The ionization energy is 10.45 eV for I and 5.43 eV for Lu.